formula & space group & case & functional & remark & result & observed \\
\hline
Bi$_2$O$_3$ (11$\bar{1}$) [P2$_1$/c] contacted by TiTe$_2$ (0001) [P$\bar{3}$m1] & - & - & r2SCAN+rVV10 with HSE06 band edges & this method failed a lab check: a barrier's change between two metals on one substrate & hole barrier 0.87 eV & - \\
PtNbSi & Pnma & cell parameters taken from HfPtSi & DFT-r2SCAN & - & density of states within about 0.4 eV of the Fermi level 0.549 states/eV per atom & - \\
MnAuSb & F-43m & - & DFT-r2SCAN & - & site moments (Mn) 3.88 μB; site moments (Au) 0.04 μB; site moments (Sb) -0.16 μB & ordered moment = 4.2 μB (for Mn) \\
AgScS2 & P-3m1 & - & HSE06 + SOC & - & undoped conductivity over relaxation time (a, 900 K) 8.7e-05 ×10¹⁸ per Ω m s; undoped conductivity over relaxation time (c, 900 K) 7.2e-05 ×10¹⁸ per Ω m s & - \\
GdLa$_3$O$_4$Br$_4$ & P4mm & - & DFT-r2SCAN & - & Neel temperature 1.6 K; mean field temperature 4.1 K; Curie Weiss temperature -5.0 K; magnon bandwidth 0.30 meV; fastest magnon speed 0.13 km/s & - \\
Mg$_5$BaAs$_4$ & P$\bar{3}$m1 & oxygen-for-arsenic substitution, 2d site at (1/3, 2/3, 0.39) & DFT-HSE06 & - & transition level above valence band (+1/0) 1.37 eV; transition level below conduction band (+1/0) 0.02 eV & - \\
Zn$_3$Cr$_4$P$_6$O$_{24}$ & P$\bar{1}$ & - & r2SCAN+U & - & energy above hull 0.0 meV/atom; density 4.05 g/cm³ & - \\
Ni$_2$RuW & I$\bar{4}$m2 & - & PET-OMat-S (machine-learned potential) & - & lowest optical phonon at the zone centre (negative if imaginary) 141.6 cm⁻¹ & - \\
chalcopyrite ZnSnAs2 & I-42d & - & HSE06+D3 & - & net moment 0.0 μB/atom & - \\
Co$_2$ZrMg & P4/mmm & - & DFT-r2SCAN & - & volume 15 Å³/atom & - \\
AuNb$_4$ & Fmmm & - & DFT-HSE06 & - & energy of formation -0.1 eV/atom & - \\
AlCoLa & Pbcm & - & DFT-r2SCAN & - & volume 20 Å³/atom & - \\
Mo$_9$In$_2$Ag$_2$S$_{11}$ & C2/c & - & DFT-HSE06 & - & energy of formation -0.7 eV/atom & - \\
CsLaSiSe4 & P2_1, no. 4 & - & r2SCAN+rVV10 & - & distance to the next valence band 0.05 eV & - \\
In$_2$TlRbI$_6$ & R3 & - & r2SCAN+rVV10 & - & volume 43 Å³/atom & - \\
Y$_2$BaTe$_4$ & Pnma & yttrium interstitial & DD-RSH-CAM & - & transition level above valence band (+3/+2) 1.03 eV; transition level below conduction band (+3/+2) 0.56 eV; transition level above valence band (+2/+1) 1.38 eV; transition level below conduction band (+2/+1) 0.21 eV & - \\
Rb2Bi(ClO4)5 & P-1 & - & DFT-r2SCAN & - & elastic constant (C24) 0.0 GPa; elastic constant (C25) -0.2 GPa; elastic constant (C26) 1.6 GPa; elastic constant (C34) -0.1 GPa; elastic constant (C35) -1.6 GPa; elastic constant (C36) 3.7 GPa & - \\
V$_3$SrO$_7$ & Pnma & - & r2SCAN+U & - & mean electron mass 13.00 m_e & - \\
BiSb3Te6 & R-3m & - & r2SCAN+rVV10 & without LO-TO splitting & top optical phonon 167 cm-1 & - \\
PuB2C & R-3m & - & DFT-r2SCAN & - & absorption of a small sphere in water (400 to 700 nm) 16 μm²/μm³; absorption of a small sphere in water (700 to 1350 nm) 5.7 μm²/μm³ & - \\
MgSc2InN & P4/mmm & C substituting for N, 1 in 8 & DFT-HSE06 & - & substitution energy 2.4 eV & - \\
Cr$_2$TaCN$_2$ & P3m1 & - & MS2 & - & density of states within about 0.2 eV of the Fermi level 0.358 states/eV per atom & - \\
Ag$_2$TlCsF$_6$ & R3 & - & DFT-r2SCAN & - & hole mass (in the ab plane) 7.3 m_e; hole mass (along c) 6.7 m_e & - \\
CoCu$_3$Fr$_2$F$_{12}$ & C2/m & - & r2SCAN+U & - & mean Bader basin volume (Fr) 39.6 Å³; mean Bader basin volume (Cu) 7.8 Å³; mean Bader basin volume (Co) 7.4 Å³; mean Bader basin volume (F) 13.6 Å³ & - \\
Ca$_3$SbO$_6$ & R$\bar{3}$ & - & DFT-r2SCAN & - & electrons per atom (filled shells, Sb 5s) 0.6; band centre from the Fermi level (filled shells, Sb 5s) -6.86 eV; electrons per atom (filled shells, Sb 5p) 1.0; band centre from the Fermi level (filled shells, Sb 5p) -3.71 eV; electrons per atom (filled shells, O 2p) 5.2; band centre from the Fermi level (filled shells, O 2p) -1.51 eV & - \\
MgVNi6 & P4/mmm & - & DFT-r2SCAN & - & absorption of a small sphere in water (400 to 700 nm) 10 μm²/μm³; absorption of a small sphere in water (700 to 1350 nm) 2.2 μm²/μm³ & - \\
Li6OsN4 & P42/nmc & - & DFT-r2SCAN & - & electrons per atom (filled shells, Os 5d) 5.5; band centre from the valence band top (filled shells, Os 5d) -5.90 eV; electrons per atom (filled shells, N 2p) 4.5; band centre from the valence band top (filled shells, N 2p) -4.34 eV & - \\
ZrC & P6/mmm & cell parameters taken from ZrO & SevenNet-0 (machine-learned potential) & without LO-TO splitting & top optical phonon 864 cm-1 & - \\
MoZrHfSe$_6$ & R3 & - & rev-vdW-DF2 & - & volume 23 Å³/atom & - \\
CrF$_3$·9H$_2$O & R3 & - & r2SCAN+U+rVV10 shifted to the HSE06 gap & - & onset of direct absorption at 1 per μm 7.39 eV; computed onset above band gap 1.34 eV; onset of direct absorption at 10 per μm 7.44 eV; direct absorption at 589 nm 0.00 per μm; efficiency of an ideal solar cell 0.5 μm thick by direct absorption 0.0 % & - \\
Ir$_2$Sc$_6$O & P2$_1$/c & - & DFT-r2SCAN & - & field gradient Vzz (O) -1.02 ×10²¹ V/m²; field gradient's asymmetry (O) 0.95; quadrupole coupling size (O) 0.628 MHz; highest NQR line (O) 0.168 MHz & - \\
LaSc2Mg & P4mm & - & DFT-r2SCAN & - & states at the Fermi level per eV per atom of its element (La 5d) 1.21; states at the Fermi level per eV per atom of its element (La 4f) 0.13; states at the Fermi level per eV per atom of its element (Sc 3d) 0.75 & - \\